Crystal  Symmetry  System  Functional  Remark  Result  measured
tetragonal aluminum sulfide  -  -  r²SCAN  -  electron Frohlich coupling 0.858; electron polaron binding 49 meV; electron polaron mass 0.46 m_e  -
Hf3CAs  Cmcm, #63  -  r²SCAN  -  absorption of a small sphere in water (400 to 700 nm) 16 μm²/μm³; absorption of a small sphere in water (700 to 1350 nm) 5.2 μm²/μm³  -
γ-cobalt metavanadate  P-1, #2  -  r2SCAN+U  -  shear modulus 55 GPa; Young's modulus 140 GPa  -
Mn8Ge  I4/mmm  -0.8% biaxial strain in the (001) plane  PET-OMat-S (machine-learned potential)  -  volume 11 Å³ per atom  -
MgSeO3·6H2O  R3, #146  -  r2SCAN+rVV10  -  energy above hull 0.0 meV/atom; cohesive energy 3.78 eV/atom; density 2.18 g/cm³  density = 2.09 g/cm³ (hexagonal, 298 K)
ULi2At6  P-31m, #162  -  r2SCAN+rVV10  -  magnetic moment 0.0 μB per atom  -
Ac2ClF5  Immm, #71  -  r2SCAN + spin-orbit coupling  -  valence spin splitting 0.00 meV; valence spin splitting coefficient α 0.00 eV Å; conduction spin splitting 0.00 meV; conduction spin splitting coefficient α 0.00 eV Å  -
Zn4SiO6  I-4, #82  carriers: electrons  PBEsol, with HSE06's band energies  -  electron mobility from full matrix elements, along the best axis 130 cm²/(V s); electron mobility in the basal plane, where the crystal is tetragonal, trigonal or hexagonal 120 cm²/(V s); electron mobility along c 130 cm²/(V s); weighted electron mobility, the mobility times the density-of-states mass to the power 3/2 21 cm²/(V s); momentum relaxation time of electrons 22 fs; size of the Seebeck coefficient with 10¹⁸ electrons per cm³, by that model 300 μV/K  -
rhombohedral trinickel diselenide  R32, #155  -  r²SCAN  -  resistivity at 300 K (a) 16 μΩ cm; resistivity at 300 K (c) 18 μΩ cm  -
Ga2TiZr2  P4/mbm, #127  -  r²SCAN  -  states at the Fermi level per eV per atom of its element (Zr 4d) 0.79; states at the Fermi level per eV per atom of its element (Ti 3d) 1.02; states at the Fermi level per eV per atom of its element (Ga 4s) 0.004; states at the Fermi level per eV per atom of its element (Ga 4p) 0.19  -
hexagonal Yb3Si5 (10-10) on orthorhombic Cu2CdSiSe4 (010)  -  -  r2SCAN+rVV10 with HSE06 band edges  this method failed a lab check: a barrier's change between two metals on one substrate  electron barrier -0.12 eV; hole barrier 1.69 eV  -
silver metavanadate (AgVO3)  R-3, #148  -  r²SCAN  -  volume 12 Å³ per atom  AgVO3 (C2/c): volume = 14.08 Å³/atom (diffraction)